crystal	symmetry	case	method	remark	result	observed
HgCu2Bi	Pmmn	-	PBEsol	-	lowest optical phonon at the zone centre (negative if imaginary) 31.54 cm⁻¹	-
NiRu2W	No. 123	-	LDA	-	lowest optical phonon at the zone centre (negative if imaginary) 125.6 cm⁻¹	-
HfS	No. 109	-3% equibiaxial strain in (001)	MACE-MPA-0+D3(BJ) (machine-learned potential)	-	lowest optical phonon at the zone centre (negative if imaginary) 101.9 cm⁻¹	-
UCs2O2Cl4	No. 12	-	PBEsol	-	lowest optical phonon at the zone centre (negative if imaginary) 31.70 cm⁻¹; mean electronic relative permittivity 2.990; long-wavelength refractive index (mean over directions) 1.729	refractive index 1.614 (at 589 nm, least principal value)
TiBiSe2	P-6m2	-	LDA	-	lowest optical phonon at the zone centre (negative if imaginary) 37.61 cm⁻¹	-
Al2GaN3	No. 9	-	r2SCAN	-	lowest optical phonon at the zone centre (negative if imaginary) 175.5 cm⁻¹; mean electronic relative permittivity 4.610; long-wavelength refractive index (mean over directions) 2.147	Al2GaN3 (alloy, P63mc): refractive index 2.176 (film, in the basal plane, prism coupling at 632.8 nm)
Zn2Ru2CaB	No. 123	-	PET-OMat-S (machine-learned potential)	-	lowest optical phonon at the zone centre (negative if imaginary) 105.9 cm⁻¹	-
Cs4Zn2SnSi	Amm2	-	r2SCAN	-	lowest optical phonon at the zone centre (negative if imaginary) 30.59 cm⁻¹	-
NaMg2AlTe4	I-42m	at 1.5 GPa	r2SCAN	doubtful: it relaxed to a cell whose proportions differ from the given one's by over 8%	lowest optical phonon at the zone centre (negative if imaginary) 43.04 cm⁻¹; mean electronic relative permittivity 5.077; long-wavelength refractive index (mean over directions) 2.253; birefringence (extraordinary less ordinary index) 0.009	-
CoWN2	P63mc	-	PBEsol	not the ground state	lowest optical phonon at the zone centre (negative if imaginary) 47.97 cm⁻¹	-
ordered Hg0.25Cd0.75S0.75Se0.25	No. 160	-	r2SCAN	-	lowest optical phonon at the zone centre (negative if imaginary) 21.67 cm⁻¹	-
MgCdZnO3	Cm	-	PBEsol	-	lowest optical phonon at the zone centre (negative if imaginary) 86.17 cm⁻¹	-
Ti2ZrHf3N6	No. 187	-	PBEsol	-	lowest optical phonon at the zone centre (negative if imaginary) 74.24 cm⁻¹; resistivity from phonons at 300 K (in the basal plane) 27.76 μΩ cm; resistivity from phonons at 300 K (along c) 10.15 μΩ cm; electron-phonon coupling constant λ 0.350; electrons' mean free path at 300 K 8.896 nm	-
CS14	R-3m	-	rVV10	-	lowest optical phonon at the zone centre (negative if imaginary) 34.91 cm⁻¹	-
NiCoCu10	No. 139	lattice fixed to that of Ir10CoNi	PET-OMat-S (machine-learned potential)	-	lowest optical phonon at the zone centre (negative if imaginary) 62.23 cm⁻¹	-
LiF	No. 225	+0.8% equibiaxial strain in (110)	PBEsol	-	lowest optical phonon at the zone centre (negative if imaginary) 292.4 cm⁻¹; mean lattice thermal conductivity at 300 K 12.38 W/(m K); mean lattice thermal conductivity at 300 K with a single isotope of each element 12.45 W/(m K)	unstrained LiF (Fm-3m): thermal conductivity 10 W/(m K) (single crystal, 273 K)
TaW4N5	No. 187	-	MACE-MPA-0 (machine-learned potential)	-	lowest optical phonon at the zone centre (negative if imaginary) 67.23 cm⁻¹	-
ZnZr3	No. 221	-	WC	-	lowest optical phonon at the zone centre (negative if imaginary) 166.6 cm⁻¹	-
Cd2Cs2SPo2	No. 12	uniaxial strain ε = +1% along [001]	HSE06	-	lowest optical phonon at the zone centre (negative if imaginary) 31.20 cm⁻¹	-
ordered Ga0.25Al0.75As0.25Sb0.75	No. 160	-	PET-OMat-S+D3(BJ) (machine-learned potential)	-	lowest optical phonon at the zone centre (negative if imaginary) 37.14 cm⁻¹	-
Ga2AuZr	No. 123	at p = 1.5 GPa	PET-MAD-S 1.6 (machine-learned potential)	-	lowest optical phonon at the zone centre (negative if imaginary) 91.63 cm⁻¹	-
Co5Si	No. 65	-	HSE06	doubtful	lowest optical phonon at the zone centre (negative if imaginary) 183.5 cm⁻¹	-
Zn3BeS4	No. 115	-	PBEsol	-	lowest optical phonon at the zone centre (negative if imaginary) 80.59 cm⁻¹; mean electronic relative permittivity 5.918; long-wavelength refractive index (mean over directions) 2.433; birefringence (extraordinary less ordinary index) 0.016	-
Ag3Sc2	No. 139	at p = 7.5 GPa	PBEsol	-	lowest optical phonon at the zone centre (negative if imaginary) 104.1 cm⁻¹	-
AlZn2AuLa	No. 44	-	PET-OMat-S (machine-learned potential)	-	lowest optical phonon at the zone centre (negative if imaginary) 63.49 cm⁻¹	-
KHS	No. 11	+1.2% equibiaxial strain in (001)	r2SCAN	-	lowest optical phonon at the zone centre (negative if imaginary) 54.83 cm⁻¹; mean electronic relative permittivity 2.682; long-wavelength refractive index (mean over directions) 1.638	-
WAlLuO6	No. 149	-	PBEsol	-	lowest optical phonon at the zone centre (negative if imaginary) 121.5 cm⁻¹; mean electronic relative permittivity 4.710; mean lattice thermal conductivity at 300 K 6.561 W/(m K); lattice thermal conductivity along the c axis at 300 K 6.307 W/(m K); mean lattice thermal conductivity at 300 K with a single isotope of each element 6.574 W/(m K); long-wavelength refractive index (mean over directions) 2.170	-
SnCuLa3Se7	No. 173	uniaxial strain ε = -4.5% along [11-20]	PET-MAD-S 1.6+D3(BJ) (machine-learned potential)	doubtful	lowest optical phonon at the zone centre (negative if imaginary) 22.80 cm⁻¹	-
Lu2SiS	No. 166	-	r2SCAN	-	lowest optical phonon at the zone centre (negative if imaginary) 96.03 cm⁻¹	-
AlHg2KS4	No. 23	at p = 0.5 GPa	PBEsol	-	lowest optical phonon at the zone centre (negative if imaginary) 37.08 cm⁻¹; mean electronic relative permittivity 5.849; long-wavelength refractive index (mean over directions) 2.418	-
GaLiSeS	No. 24	+1.5% biaxial (001) strain at constant perpendicular cell length	HSEsol	-	lowest optical phonon at the zone centre (negative if imaginary) 90.12 cm⁻¹	-
CdI2-type HfS2	-	-0.75% equibiaxial strain in (0001)	r²SCAN+D3(BJ)	-	lowest optical phonon at the zone centre (negative if imaginary) 161.3 cm⁻¹; mean lattice thermal conductivity at 300 K 14.94 W/(m K); lattice thermal conductivity across the c axis at 300 K 21.03 W/(m K); lattice thermal conductivity along the c axis at 300 K 2.755 W/(m K); mean lattice thermal conductivity at 300 K with a single isotope of each element 15.06 W/(m K)	-